Simulation summary

With r2SCAN+U, we obtain for monoclinic Cl3CuMn (C2/c) an energy of formation of -1.25 eV per atom. With DFT-HSE06, we obtain for monoclinic Cs2F2I4U (C2/m) a calculated least direct gap of 3.40 eV. Calculations on tetragonal AlHgInSe4 (I-4) with DFT-HSE06 yield a calculated band gap of 1.86 eV. With DFT-r2SCAN, we obtain for NiCuZn (I4mm) a field gradient Vzz (Ni) of 1.66 ×10²¹ V/m², a field gradient's asymmetry (Ni) of 0.00, a quadrupole coupling size (Ni) of 6.51 MHz, a highest NQR line (Ni) of 3.26 MHz, a field gradient Vzz (Cu) of 1.21 ×10²¹ V/m² and a field gradient's asymmetry (Cu) of 0.00. Calculations on CrCl2I (Cmcm) with DFT (LDA) (remark: not the ground state) yield a volume of 25.4 Å³ per atom. Calculations on a neutral Zn vacancy in BaLa2ZnS5 (I4/mcm) (Zn-rich) with DFT-r2SCAN yield a defect formation energy of 3.15 eV. With DFT-PBEsol, we obtain for hexagonal AlC2Hf4P (P-6m2) a density of states within about 0.2 eV of the Fermi level of 0.405 states/eV per atom, a shear modulus (Hill average) of 112.7 GPa, a Young's modulus (Hill average) of 273.7 GPa, an elastic constant C11 of 296.3 GPa, an elastic constant C12 of 80.30 GPa and an elastic constant C13 of 99.38 GPa. Calculations on tetragonal Ba4O10Sn3 (I4/mmm) with DFT-r2SCAN (remark: doubtful) yield a hole mass (harmonic mean over directions) of 1.427 m_e. Measurements on C6H8O4 (P1) find a = 4.558, b = 4.747, c = 8.15 Å (293 K, X-ray diffraction, on the paper's own axes). With r2SCAN+D3(BJ), we obtain for triclinic C6H8O4 (P1) (at 4 GPa) (remark: doubtful: the cell's symmetry or starting geometry may have kept it from a lower structure) a lattice constant a of 4.172 Å, a lattice constant b of 4.192 Å, a lattice constant c of 7.713 Å, a density of 1.811 g/cm³ and a change in volume of -15.16 %. With DFT-r2SCAN, we obtain for rhombohedral Al6AuGe4Y2 (R-3m) a shear modulus of 50 GPa and a Young's modulus of 126 GPa. With DFT-HSE06, we obtain for the (100) surface of ZrNiSi (Imm2) (9.8 Å film) a calculated band gap of 0.00 eV. Calculations on the (110) surface of YAlO3 (Cmcm) (ending in AlO over Y2AlO3) with DFT-r2SCAN yield a surface energy of 1.29 J/m².